DFT results

## PbTe (I4/mmm)
r2SCAN+rVV10 results
energy separation between the two highest valence bands: 1.49 eV

## tetragonal AgAl<sub>3</sub>As<sub>2</sub>Se<sub>2</sub> (P-4m2)
DFT (PBEsol) results
effective mass of electrons: 0.12 m_e

## orthorhombic Cs<sub>2</sub>Mn<sub>2</sub>SnGeF<sub>6</sub> (C222<sub>1</sub>)
r2SCANh results
largest atom-resolved magnetic moment: 4.24 μB
magnetization: 0.00 T
magnetic energy difference ΔE = E<sub>other</sub> − E<sub>FM</sub> (lowest-energy other order): -16 meV per magnetic atom

## GeTaSe4 (C2/m)
r2SCAN+rVV10 results
maximum ρλ over the transport axes: 105 ×10⁻¹⁶ Ω m²

## UH2I3 (#12)
r2SCAN+rVV10 results
mean atomic volume: 35.8 Å³ per atom

## Sc3Ni2Cu (P-3m1)
r2SCAN meta-GGA results
remark: metallic, and in good metals electrons carry most of the heat
ratio of bulk to shear moduli (K/G): 2.42
speed of longitudinal sound waves: 5.58 km s⁻¹
shear sound velocity: 2.88 km s⁻¹
average sound velocity: 3.22 km s⁻¹
θ<sub>D</sub>: 381 K
lower limit of lattice thermal conductivity: 0.99 W m-1 K-1

## cubic Sc<sub>3</sub>MgAl<sub>12</sub> (Im-3m)
r2SCAN meta-GGA results
mean atomic volume: 17.1 Å³ per atom

## monoclinic Rb<sub>4</sub>OsO<sub>4</sub> (C2/m)
TPSS results
calculated band gap E<sub>g</sub>: 0.49 eV

## orthorhombic RhUS<sub>3</sub> (Pnma)
r2SCAN meta-GGA results
4d-projected local density of states at the Fermi level per eV per rhodium atom: 0.69
6d-projected local density of states at the Fermi level per eV per uranium atom: 0.087
5f-projected local density of states at the Fermi level per eV per uranium atom: 0.77
3p-projected local density of states at the Fermi level per eV per sulfur atom: 0.16

## ZnTe (P6422), Pb substituting for Zn, 1 in 12
DFT (PBEsol) results
remark: doubtful
energy of substitution: 0.69 eV

## cubic aluminium nitride (Fm-3m)
HSE06+D3 results
calculated direct band gap: 7.80 eV
ρ<sub>calc</sub>: 4.28 g/cm3
signed distance to the hull of all other phases (positive above): 59 meV per atom
measured: AlN (F-43m): smallest direct gap 5.93 eV (film, spectroscopic ellipsometry); AlN (point group 6mm, P63mc): density 3.26 g/cm³

## RbAgBr3 (I4/m), +1% uniaxial strain along [100]
DFT (PBEsol) results
mean atomic volume: 30.0 Å³ per atom

## monoclinic Cd<sub>2</sub>Zn<sub>2</sub>TeSe<sub>3</sub> (C2)
r2SCAN meta-GGA results
remark: signs depend on the cell's orientation
second harmonic generation (SHG) coefficient d<sub>23</sub>: -29.8 pm/V
second harmonic generation (SHG) coefficient d<sub>16</sub>: 24.6 pm/V
second harmonic generation (SHG) coefficient d<sub>14</sub>: -20.9 pm/V
second harmonic generation (SHG) coefficient d<sub>22</sub>: -1.71 pm/V

## YRu2Sb (Fm-3m)
r2SCAN+rVV10 results
ρ<sub>calc</sub>: 9.86 g/cm3
signed distance to the hull of all other phases (positive above): 239 meV per atom
cohesive energy of the solid: 5.58 eV per atom

## orthorhombic ZnTe<sub>5</sub> (Cmmm)
r2SCAN+rVV10 results
imaginary part of the interband dielectric function at 3 eV: 6.4
imaginary part of the interband dielectric function at 5 eV: 4.1

## monoclinic niobium(IV) oxide (C2), at 300 kelvin
r2SCAN meta-GGA results
remark: metallic, and in good metals electrons carry most of the heat; the lattice part leaves out scattering by electrons, so may be too high
lattice thermal conductivity κ<sub>L</sub> of an individual 100 nm crystallite along the a axis: 4.0 W m-1 K-1
single-grain lattice thermal conductivity κ<sub>l</sub> (b axis, 100 nm grain): 4.5 W m-1 K-1
lattice thermal conductivity along the c axis within a single 100 nm grain: 3.4 W m-1 K-1

## rhombohedral Ba<sub>2</sub>PCl (R-3m)
r2SCAN+rVV10 results
formation energy from the elements: -2.00 eV per atom

## In7PAsSb5 (P1), Se substituting for Sb (site 4 of 5), 1 in 10
optB88-vdW results
remark: doubtful: it includes the strain energy of another functional's geometry
energy of substitution: -0.47 eV

## (001)-oriented tetragonal zirconium silicon sulfide surface (P4/nmm)
r2SCAN meta-GGA results
work function φ: 4.78 eV

## trigonal RbInUBr<sub>6</sub> (P-31c)
r2SCAN+U results
U 5f orbital occupancy per atom: 2.8
mean energy of the filled uranium 5f states measured from the valence band edge: -1.05 eV
Br 4p orbital occupancy per atom: 5.3
mean energy of the filled bromine 4p states measured from the valence band edge: -2.21 eV

## P6<sub>3</sub>/mmc Ti<sub>3</sub>Al(0001)/Fd-3m MgAl<sub>2</sub>O<sub>4</sub>(111) interface
r2SCAN+rVV10 results
remark: this method failed a lab check: work of separation
work of separation: 2.99 J/m²

## Ba2Sn3S8 (C2/m)
r2SCAN+rVV10 results
remark: without LO-TO splitting
top zone-centre optical mode: 338 1/cm

## Mg2(PO4)(OH)·3H2O (P21/c)
r2SCAN meta-GGA results
r2SCAN band gap without spin-orbit coupling: 5.87 eV

## SrAl3 (Cmcm), pH: 7
a Pourbaix diagram (r2SCAN, with tabulated energies of ions and oxides) results
thermodynamic driving force for aqueous decomposition at pH 7 and a potential of 0 V: 4.49 eV per atom
dissolved plus gaseous atom fraction on an O- and H-free basis (pH = 7, E = 0 V): 25 %